Formula  Space group  System  Method  Remark  Result  lab value
Li8Ta7MoO24  Cm, no. 8  -  r²SCAN  -  bulk modulus K 79 GPa  -
Hf2Co6B  Fm-3m  -  r²SCAN  -  atomic volume 11.7 Å³/atom  -
YbRe2O8  P-3m1  -  r2SCAN+rVV10  -  ΔE_hull 16 meV per atom; cohesion energy 5.91 eV/atom; mass density 6.75 g/cm^3; SOC-corrected formation energy -2.165 eV/atom  -
(NixMg1−x)2GeO4 (x = 0.875)  Fd-3m, no. 227  random substitutional alloy  HSE  -  calculated bandgap 3.98 eV  -
perovskite SmCrO3  -  -  B3LYP  in its own antiferromagnetic order; 4f moments left out  net magnetization 0.00 μ_B/atom  -
CuC2N3  Cmcm, no. 63  -  HSE06+D3(BJ)  -  frequency of the lowest Γ-point optical mode (negative values denote imaginary frequencies) 11.78 1/cm  -
2H-InAs  -  uniaxial [0001] strain of -0.8%  evGW0@r2SCAN  -  calculated minimum direct band gap 0.419 eV  InAs (wurtzite, P63mc): band gap 0.44 eV (nanostructure, 300 K, polarized photocurrent spectroscopy)
Sr3MoO6  C2/m  electrons  HSE06 with spin–orbit coupling  -  Seebeck coefficient at room temperature and a carrier concentration of 1e+18 cm⁻³ -534 μV K⁻¹; Seebeck coefficient at room temperature and a carrier concentration of 1e+19 cm⁻³ -339 μV K⁻¹; Seebeck coefficient at room temperature and a carrier concentration of 1e+20 cm⁻³ -169 μV K⁻¹; Seebeck coefficient at room temperature and a carrier concentration of 1e+21 cm⁻³ -85 μV K⁻¹  -